| Crystal | Symmetry | Case | expt. | Theory | Calculated band gap [eV] |
|---|---|---|---|---|---|
| tetragonal YScAgCu | P4mm, #99 | (110) slab, 7.2 Å film | - | HSE06 | 0.00 |
| SrLa2Te2F4 | I4/mmm | +1% uniaxial strain along [001] | - | HSE12s | 1.31 |
| monoclinic ScCoTiSi2 | C2/m, #12 | (010) slab, 5.8 Å film | - | HSE06 | 0.00 |
| trigonal PdIn2GeTe5 | P-3m1, #164 | - | - | r2SCAN+rVV10 | 0.00 |
| PbFCl-type bismuth(III) oxybromide | - | on the r2SCAN+rVV10 structure | band gap = 2.83 eV (powder, diffuse reflectance) | DD-RSH-CAM with spin-orbit coupling | 3.13 |
| orthorhombic K2SrCdBiSb | Pmc2_1, #26 | - | - | HSE06 | 0.51 |
| trigonal AgLi2LaP2 | P-3m1, #164 | on the lattice of NaLi2LaP2 | - | GW (G₀W₀@PBE) | 0.61 |
| Al5P4As | Imm2 | at 8 GPa | - | DD-r2SCANH | 2.16 |
| tetragonal Zr5Te4 | I4/m, #87 | (101) slab, 14.3 Å film | - | r2SCAN+SOC | 0.00 |
| orthorhombic Ca2GeS4 | Ama2, #40 | - | - | HSE06 | 3.62 |
| tetragonal LaMoO4 | I4_1/a, #88 | - | - | HSE06 | 1.69 |
| tetragonal Mg2Ge5ZnO8 | P4mm, #99 | at 0.5 GPa | - | r2SCAN+rVV10 | 0.30 |
| L12 TiPt3 | Pm-3m, #221 | - | - | optB88-vdW | 0.00 |
| tetragonal LaRhAu2 | P4/mmm, #123 | - | - | r2SCAN | 0.00 |
| La3AgZn3 | Imm2 | - | - | r2SCAN | 0.00 |
| tetragonal zinc indium selenide | P-42m, #111 | +2% biaxial strain in the (001) plane, other dimensions held | unstrained ZnIn2Se4 (phase not stated): band gap = 1.82 eV (one of three discrepant reported values) | HSE06 | 1.70 |